At the PBEsol level, anatase TiO2 (I41/amd) (+1.6% uniaxial strain along [001]) (remark: doubtful: two programs disagree under PBEsol) shows a κL perpendicular to c at 300 K of 10.56 W m-1 K-1. Experimentally, TiO2 (I41/amd) has a thermal conductivity of 13.9 W/(m K) (film, 345 nm, in the basal plane, 295 K, beam-offset time-domain thermoreflectance).